Computed values

We ran r²SCAN on hexagonal magnesium diboride (-1.5% uniaxial deformation along [11-20]) and found that its volume per atom is 9.4 Å³ per atom. As measured, unstrained MgB2 (P6/mmm) has a volume of 9.68 Å³/atom (diffraction).
When KLuW (KLuW2O8) (space group C2/c) is calculated with r²SCAN, the volume per atom is 12.9 Å³ per atom. When it is measured, the volume is 12.85 Å³/atom (293 K, diffraction).